Sr<sub>2</sub>ZnN<sub>2</sub> (I4/mmm)
functional: r2SCAN
cell volume per atom: 19 A^3/atom
experiment: volume 19.24 Å³/atom (diffraction)

tetragonal TaNi<sub>3</sub>
functional: PET-OMAD-S (machine-learned potential)
cell volume per atom: 12 A^3/atom
experiment: volume 12.26 Å³/atom (diffraction)

L12 ScRh<sub>3</sub>
functional: r²SCAN+rVV10
cell volume per atom: 15 A^3/atom
experiment: volume 14.93 Å³/atom (diffraction)

Y<sub>2</sub>ZnN<sub>2</sub>S (R-3m)
functional: r2SCAN
cell volume per atom: 18 A^3/atom

NaPd<sub>3</sub>H<sub>2</sub> (Cmmm)
functional: r2SCAN
cell volume per atom: 11 A^3/atom

LiNbB4 (Immm)
functional: PBE
cell volume per atom: 9 A^3/atom

antifluorite diiridium phosphide
functional: SevenNet-0 (machine-learned potential)
cell volume per atom: 15 A^3/atom
experiment: volume 14.19 Å³/atom (diffraction)

YAgSe<sub>2</sub> (P2<sub>1</sub>2<sub>1</sub>2<sub>1</sub>)
functional: r2SCAN
cell volume per atom: 25 A^3/atom